HSE06 hybrid DFT run on cubic CsSnBr3 (space group Pm-3m) finished: calculated band-gap energy = 0.86 eV
HSE06 hybrid DFT run on trigonal CdLiNaSe2 (space group P3m1, #156) finished: calculated band-gap energy = 2.06 eV
PBE+SOC run on D022 titanium trialuminide finished: calculated band-gap energy = 0.00 eV; vs measured: TiAl3 (phase not stated): band gap 0 eV (metallic, no gap)
GGA-PBE run on Mg4Se3S (space group P-43m) finished: calculated band-gap energy = 2.77 eV
HSE06 hybrid DFT run on cubic BST 50/50 (space group Fm-3m, #225), (001) in-plane biaxial strain of -4.5% finished: calculated band-gap energy = 3.13 eV; vs measured: BaSrTi2O6 (alloy, Pm-3m): band gap 3.46 eV (film, optical absorption edge)
r2SCAN+rVV10 run on 2H-carborundum (space group P6_3mc, #186), (10-10) in-plane biaxial strain of -0.5% finished: calculated band-gap energy = 2.59 eV; vs measured: unstrained SiC (2H, P63mc): band gap 3.3 eV
HSE06@PBE run on B6As (space group R-3m) finished: calculated band-gap energy = 3.42 eV; vs measured: band gap 3.47 eV (0 K, photoluminescence at 8-294 K)
HSE06 hybrid DFT run on rhombohedral Au3KCs2Sb2 (space group R-3m, #166) finished: calculated band-gap energy = 1.70 eV
HSE06 hybrid DFT run on orthorhombic Bi2I4O13 (space group P2_12_12_1, #19) finished: calculated band-gap energy = 4.46 eV
GGA-PBEsol run on rhombohedral Mo2NbB6 (space group R-3m, #166) finished: calculated band-gap energy = 0.00 eV
HSE06 hybrid DFT run on NaSnBr3 (space group Cm) finished: calculated band-gap energy = 3.07 eV
HSE06@PBE run on Li4Br3Cl (space group Pm-3m) finished: calculated band-gap energy = 6.60 eV
GGA-PBE run on monoclinic CrRb3O4 (space group P2_1/m, #11) finished: calculated band-gap energy = 0.00 eV
r2SCAN meta-GGA run on tetragonal Ge2SiC (space group P-4m2, #115), (001) in-plane biaxial strain of +1.5% finished: calculated band-gap energy = 0.00 eV
HSE06 hybrid DFT run on ZnGa2P4 (space group C2) finished: calculated band-gap energy = 1.34 eV
r2SCAN+rVV10 run on Ba2CuPdO4 (space group Pmma) finished: calculated band-gap energy = 0.38 eV
G0W0 with spin-orbit coupling run on rhombohedral RbCl3 (space group R-3m, #166) finished: calculated band-gap energy = 5.32 eV
HSE06@PBE run on CuPt-ordered GaAlAs2 (space group R3m), -3% uniaxial strain along [1-100] finished: calculated band-gap energy = 1.28 eV
HSE06 hybrid DFT run on orthorhombic diyttrium trisulfide (space group Pnma, #62) finished: calculated band-gap energy = 1.41 eV; vs measured: Y2S3 (monoclinic, P21/m): band gap 2.58 eV
r2SCAN+U run on monoclinic NiAgF4 (space group C2/m, #12) finished: calculated band-gap energy = 0.43 eV
r2SCAN meta-GGA run on rhombohedral calcium carbodiimide (space group R-3m, #166), (0001) in-plane biaxial strain of +0.8% finished: calculated band-gap energy = 3.92 eV
HSE06@PBE run on rhombohedral magnesium dioxide(11-20) (space group R-3m, #166), 4.8-Å-thick slab finished: calculated band-gap energy = 3.67 eV; vs measured: MgO2 (Pa-3): optical gap 4.41 eV (nanostructure, UV-Vis absorption)
r2SCAN meta-GGA run on cubic TcMoSb (space group F-43m, #216) finished: calculated band-gap energy = 0.00 eV
r2SCAN meta-GGA run on orthorhombic MgAc2S4 (space group Ama2, #40) finished: calculated band-gap energy = 2.39 eV
r2SCAN meta-GGA run on rhombohedral HfInLiBr6 (space group R3, #146) finished: calculated band-gap energy = 2.74 eV
GGA-PBE run on wurtzite aluminium nitride (space group P6_3mc, #186), P = 4.5 GPa finished: calculated band-gap energy = 4.19 eV; vs measured: AlN (2H, P63mc) at ambient pressure: band gap 6.2 eV (direct)
HSE06 hybrid DFT run on rhombohedral Lu3SeSF5 (space group R3m, #160) finished: calculated band-gap energy = 3.45 eV
DFT-LDA run on epsilon-FeSi (space group P213), at 12 GPa (remark: doubtful: the gap is so narrow that the bands may be crossed or inverted) finished: calculated band-gap energy = 0.11 eV; vs measured: FeSi (B20 (ε), P213) at ambient pressure: band gap 0.05 eV
r2SCAN meta-GGA run on LuY2Tc (space group Pnma) finished: calculated band-gap energy = 0.00 eV
HSE06@PBE run on rock-salt sodium bromide, under uniaxial strain of +2% in the [001] direction finished: calculated band-gap energy = 5.26 eV; vs measured: unstrained NaBr (NaCl structure, Fm-3m): band gap 7.5 eV (approximate value)
GGA-PBEsol run on NaPtH3 (space group Pm-3m) finished: calculated band-gap energy = 0.00 eV
GW (G0W0 from LDA) run on rock-salt LiCl (space group Fm-3m), +1.2% biaxial strain in the (001) plane finished: calculated band-gap energy = 9.09 eV; vs measured: unstrained LiCl (rock salt, Fm-3m): band gap 9.4 eV (mostly low-temperature values)